Hydrogen
Electron affinity: 73 kJ/mol

Helium
Electron affinity: no stable anion

Lithium
Electron affinity: 60 kJ/mol

Beryllium
Electron affinity: no stable anion

Boron
Electron affinity: 27 kJ/mol

Carbon
Electron affinity: 122 kJ/mol

Nitrogen
Electron affinity: no stable anion

Oxygen
Electron affinity: 141 kJ/mol

Fluorine
Electron affinity: 328 kJ/mol

Neon
Electron affinity: no stable anion